First-principles data

- monoclinic ordered Ge₃.₅Si₁.₅C₃ (Cm): LDA near-Fermi-level density of states (DOS, window half-width ≈ 0.4 eV) 0.083 states/eV per atom
- BaVAs2O8 (C2/m), +1% biaxial strain in the (001) plane, other dimensions held: PBEsol net spin moment 0.1 μB per atom
- tetragonal BaSr₂CaZn (P4/mmm): r2SCAN interband contribution to ε_2 at 0.5 eV 56, interband contribution to ε_2 at 0.75 eV 39, interband contribution to ε_2 at 1 eV 30, interband contribution to ε_2 at 1.25 eV 16, interband contribution to ε_2 at 1.5 eV 11, interband contribution to ε_2 at 2 eV 6.3
- tetragonal BaMoO₃ (P4/mmm): r²SCAN+U net spin moment 0.0 μB per atom
- tetragonal K₃Cu₂Br₇ (I4/mmm): r²SCAN+U+rVV10 average QTAIM charge of K 0.86 e, average QTAIM charge of Cu 0.72 e, average QTAIM charge of Br -0.58 e
- rhombohedral LaKSeTe (R3m), on the lattice of LaTlSeTe: WC computed minimum direct energy gap 2.138 eV
- monoclinic TlBa₂(OH)₇ (C2/c): r²SCAN shifted to the HSE06 gap refractive index in the long-wavelength limit 1.72, ε_∞ 2.97, refractive index at 589 nm 1.75, long-wavelength Δn 0.025, birefringence (λ = 589 nm) 0.026, Abbe number (ν_d) 37
- hexagonal magnesium telluride (P6₄22): HSE06 computed min. direct gap 2.54 eV, computed E_g (with SOC) 2.48 eV; vs experiment: MgTe (F-43m): band gap 3.5 eV (quoted in the Experimental column of Table 1); MgTe (phase not stated): band gap 3.49 eV
- trigonal Mg₂HgZn₃S₆ (P3m1): PBEsol (remark: doubtful) static dielectric constant 10
- tetragonal Zn₈Al (I4/mmm): r2SCAN density ρ 6.968 g/cm^3, average distance from each atom to its closest neighbor 2.727 angstrom, lattice parameter along the a axis 8.232 angstrom, unit cell dimension c 3.869 angstrom, average of the 12 shortest interatomic distances from the Zn site 2.740 angstrom
- orthorhombic copper(I) dicyanamide (Cmcm), +2.4% shear strain between [001] and [100]: HSE06+BSE exciton binding energy (lowest direct state) 0.500 eV, spectral reflectance at 589 nm 17.36 %, refractive index at 589 nm 2.429
- monoclinic LaRuZn (P2₁/c): r2SCAN ρλ along the worst axis 39.6 ×10⁻¹⁶ Ω m²